First-principles data

Ba15Be4O12Te7 [R-3m]
functional: hybrid DFT (HSE06)
computed smallest direct band-gap energy Eg,dir: 3.38 eV

orthorhombic lithium magnesium nitride
functional: hybrid DFT (HSE06)
computed smallest direct band-gap energy Eg,dir: 3.49 eV
measured: LiMgN (alloy, Fm-3m): band gap = 3.2 eV (photoacoustic spectroscopy)